Computed values

FeAlO3 [Pna21] / r2SCAN+U / upper-bound estimate of the polarization reversal barrier E$_b$ 185 meV per atom / upper limit of the intrinsic coercive field 313 MV/cm / nonpolar reference energy per atom above the polar state 178 meV per atom
YCuAl [C2/m] / r2SCAN+rVV10 / average DOS within approximately ±0.2 eV of the Fermi level 0.573 states/eV per atom
GaAs [F$\bar{4}$3m], diffusion of interstitial Co, zinc-blende, q = +1, unpaired electrons: 2 / HSE06 (remark: The search reached its limit of time before it had tried every likely hop, so a lower path is likelier than usual) / E$_m$ (3D) 0.60 eV
BaSr2Pd [Cmcm] / r2SCAN+rVV10 / density of states at the Fermi level 0.50 per eV per atom
CaGaSi [P6$_3$/mmc] / r2SCAN / R(450 nm) 45 % / R(550 nm) 42 % / R(633 nm) 33 % / R(650 nm) 33 %
Sr2Mn2O5 [Pbam] / r2SCAN+U / magnetic moment 0.00 μB per atom
Pr$_3$NbO$_4$Cl$_6$ [P6$_3$/m] / r2SCAN / praseodymium 5d occupation number per atom 1.2 / mean energy of the filled praseodymium 5d states measured from the valence band edge -2.26 eV / niobium 4d occupation number per atom 2.5 / mean energy of the filled niobium 4d states measured from the valence band edge -3.53 eV / oxygen 2p occupation number per atom 4.8 / mean energy of the filled oxygen 2p states measured from the valence band edge -2.10 eV
Y$_6$Ru$_5$Ga [Immm] / r2SCAN / unscreened intraband plasma energy 3.83 eV / minimum principal-axis bare plasma energy ħω_p,min 3.48 eV / energy of the lowest-lying plasmon 11.36 eV / plasmonic figure of merit −ε′/ε″ at 633 nm 0.33 / total solar absorptance of an opaque surface 40 % / luminous transmittance of a 10 nm thick film 37 %
K$_2$ScH$_5$ [P4/mmm] / RPA@r2SCAN / E$_{form}$ -0.33 eV/atom
Sm$_3$NiSi$_2$ [Pnma] / r2SCAN / density of states at the Fermi level 0.40 per eV per atom
zinc-blende ZnSe, [001] axis strained uniaxially by +1.5% / r2SCAN / frequency of the lowest Γ-point optical mode (negative values denote imaginary frequencies) 202.4 1/cm / average ε$_∞$ 6.415 / orientationally averaged refractive index in the long-wavelength limit 2.533; vs measured: unstrained ZnSe (F-43m): electronic permittivity = 5.9, refractive index = 2.4 (at 2500 nm)
FeSeS [Pmn2$_1$], temperature: 600 K / r2SCAN / 100 × F$_{cubic}$/F$_{harmonic}$ at classical thermal displacements 14 / 100 × τ$_{4ph}$⁻¹/τ$_{total}$⁻¹ for heat-carrying modes 7 / wave-like tunneling share of κ$_L$ in percent 1